Simulation summary

Sn2As2Te5 [P-3m1, #164] / r2SCAN+rVV10 / electron effective mass 0.11 m_e
InSn2Bi [R3m, #160] / r2SCAN+rVV10 / resistivity times mean free path along worst axis 16.8 ×10⁻¹⁶ Ω m²
Cu(001)/SrF2(111) interface / r2SCAN+rVV10 (remark: this method failed a lab check: a work of adhesion's change between two substrates) / work of separation 0.49 J/m² / work of adhesion (at most twice the metal's surface energy) 0.49 J/m² / contact angle 139 degrees
LaBi3Te6 [P21/m] / r2SCAN+rVV10 / elastic constant (C44) 10.4 GPa / elastic constant (C55) 7.7 GPa / elastic constant (C66) 20.8 GPa / elastic constant (C15) 1.5 GPa / elastic constant (C25) 4.2 GPa / elastic constant (C35) -0.1 GPa
Au3SbS3 [R3c, #161], P_S center / r2SCAN with HSE06 band edges / unpaired electrons (charge +1) 0.00 / unpaired electrons (charge 0) 1 / unpaired electrons (charge -1) 0.00
C8H10O3 [P21, #4] / r2SCAN+rVV10 / energy above hull 221 meV/atom / cohesive energy 4.75 eV/atom / density 1.43 g/cm³
InGa3Sb4 [Amm2, #38] / PET-OMAD-S+D3(BJ) (machine-learned potential) / lowest optical phonon at the zone centre (negative if imaginary) 26.60 cm⁻¹ / mean lattice thermal conductivity at 300 K 10.20 W/(m K) / mean lattice thermal conductivity at 300 K with a single isotope of each element 10.30 W/(m K)
a-Si0.65Al0.3B0.05O0.627N0.798 / r2SCAN+rVV10 (remark: a learned potential made the glass) / harmonic heat capacity (100 K) 0.197 J/(g K) / harmonic heat capacity (150 K) 0.356 J/(g K) / harmonic heat capacity (200 K) 0.500 J/(g K) / harmonic heat capacity (250 K) 0.624 J/(g K) / harmonic heat capacity (300 K) 0.728 J/(g K) / harmonic heat capacity (400 K) 0.882 J/(g K)
Ca6InGaO2 [Fm-3m, #225] / HSE06 / density of states within about 0.4 eV of the Fermi level 0.456 states/eV per atom / highest zone-centre vibration of the computed cell 332.6 cm⁻¹
zinc-blende GaAs [F-43m, #216], (O_As + Si_Ga) complex / HSE06 (remark: the host may rearrange around O_As(-1)) / binding energy (positive if they attract) (O_As(-1) + Si_Ga(+1) → O_As–Si_Ga(0)) 0.91 eV
Zr2RhAu [Amm2] / r2SCAN / elastic constant (C11) 233 GPa / elastic constant (C12) 153 GPa / elastic constant (C13) 132 GPa / elastic constant (C22) 176 GPa / elastic constant (C23) 106 GPa / elastic constant (C33) 249 GPa
Sn3TeS3Se2 [P3m1, #156] / HSE06+D3(BJ) / computed band gap 0.0 eV
Cu2CdSiSe4 [Pmn21], (010) surface, ending in 2 Se over 2 Cu / r2SCAN / outer atoms move out from slab middle (Se) 0.06 Å
ErAl2Ge2 [P-3m1, #164] / r2SCAN / resistivity rise at 300 K 0.36 % per K / resistivity at 77 K 2.9 μΩ cm / resistivity of 8nm wire along best of three axes at 300 K 22 μΩ cm / current weighted mean free path at 300 K 10 nm / Drude lifetime at 300 K 12 fs / electronic thermal conductivity by Wiedemann Franz at 300 K 43 W/(m K)
Al4CO4 [Cmc21, #36], C_O center, at (0, 0.2, 0.84), Wyckoff 4a / r2SCAN with HSE06 band edges / transition level above valence band (+4/+3) 0.47 eV / transition level below conduction band (+4/+3) 4.72 eV / transition level above valence band (+1/0) 1.92 eV / transition level below conduction band (+1/0) 3.26 eV / transition level above valence band (0/-1) 2.35 eV / transition level below conduction band (0/-1) 2.83 eV
VPdNi2Ge2 [P4mm, #99] / MS-PBEl / volume 13 Å³/atom
Pt2VGe [Pmma, #51] / r2SCAN / states at Fermi level with spin-orbit coupling 0.54 per eV per atom
Ba2HgS5 [Pnma, #62] / PBE / lattice constant a 12.242 Å / lattice constant b 8.802 Å / lattice constant c 8.502 Å [measured: a = 12.19, b = 8.677, c = 8.371 Å (293 K, diffraction, on the paper's own axes)]
C4H24Cl2N8NiO8Te4 [P-1] / rVV10 (remark: without LO-TO splitting) / highest zone-center phonon 3339 cm-1
Dy2O2(CO3) [Cmcm, #63] / HSE06 / formation energy -2.9 eV/atom
defect chalcopyrite HgGa2S4, electrons / HSE06 + spin-orbit coupling / Seebeck coefficient at 900 K (doping 1e+18 per cm³) -448 μV/K / Seebeck coefficient at 900 K (doping 1e+19 per cm³) -255 μV/K / Seebeck coefficient at 900 K (doping 1e+20 per cm³) -100 μV/K
PbIn2I8 [C2/m, #12] / r2SCAN+rVV10 / mean Bader basin volume (Pb) 26.9 Å³ / mean Bader basin volume (In) 21.6 Å³ / mean Bader basin volume (I) 51.3 Å³
TaGe2 [P6222], +0.75% shear strain between [0001] and [1-100] / PBEsol (remark: without LO-TO splitting) / highest zone-center phonon 251 cm-1
Nb4Ga3 [I4/mmm, #139] / PBEsol / density of states within about 0.2 eV of the Fermi level 0.838 states/eV per atom
La4Cu6MnS10 [P-1, #2], (1-13) surface, top layer 2 S, then La / r2SCAN / surface energy 0.7 J/m2
Cd2Ti3O8 [C2/m, #12] / r2SCAN / energy above hull 12 meV/atom / cohesive energy 5.71 eV/atom / density 5.27 g/cm³
YPdAuSn [F-43m, #216], 119Sn Mössbauer spectrum / r2SCAN / isomer shift against CaSnO3 or SnO2 (Sn) 1.72 mm/s / quadrupole splitting (Sn) 0.00 mm/s
Pd3CoAg2 [P4/mmm, #123] / PBEsol+SOC / density of states within about 0.4 eV of the Fermi level 0.831 states/eV per atom / largest spin moment on one atom 2.038 μB / largest orbital moment on one atom, in size 0.119 μB
Ba4MgZn [P4/mmm, #123] / r2SCAN / width of hyperbolic range 0.00 eV / mean interband ε2 from 800 to 2500 nm 25
Ba6Au2O [P21/c, #14] / r2SCAN / computed band gap with spin-orbit coupling 0.00 eV
AgMnPdO4 [Imma, #74] / r2SCAN+U / isochoric specific heat at 298 K 0.409 J/(g K)
AgCuZnSnTe4 [I-4, #82] / HSE06 + spin-orbit coupling / undoped Seebeck coefficient (a, 300 K) -267 μV/K / undoped Seebeck coefficient (a, 600 K) -143 μV/K / undoped Seebeck coefficient (a, 900 K) -103 μV/K / undoped Seebeck coefficient (c, 300 K) -216 μV/K / undoped Seebeck coefficient (c, 600 K) -70 μV/K / undoped Seebeck coefficient (c, 900 K) -10 μV/K